| Formula | Space group | Case | Functional | Remark | Theoretical lowest direct band-gap energy E$_{dir}$ [eV] | lab value |
|---|---|---|---|---|---|---|
| Cu$_4$Mg$_2$SiGeS$_8$ | Pm, #6 | - | HSE06 | - | 2.480 | - |
| Cu2Mo2O7 | P-1 | - | r2SCAN | - | 0.739 | - |
| 3R-CuCNS | - | - | r2SCAN | - | 2.833 | CuCNS (rhombohedral beta-CuCNS, R3m): smallest direct gap 3.84 eV (film, UV-vis absorption) |
| rutile tin(IV) oxide | P4$_2$/mnm, #136 | - | LDA | - | 0.832 | band gap 3.6 eV (300 K, optical) |
| ordered Sc$_{0.6}$In$_{0.4}$N | C2/m, #12 | - | GW (G0W0 from r²SCAN) | - | 2.633 | - |
| Cs2AgCuBr6 | I4/mmm | (100) surface, 11.1 Å film | HSE06 | - | 1.043 | - |
| CH$_5$NO$_2$ | Pc, #7 | at 4 GPa | HSE06+D3(BJ) | - | 6.062 | - |
| Si4GeSn3 | Cm | -3% uniaxial strain along [100] | HSE06 | doubtful: the step to a band edge, which was taken from another method's bands, may not hold here | 0.303 | - |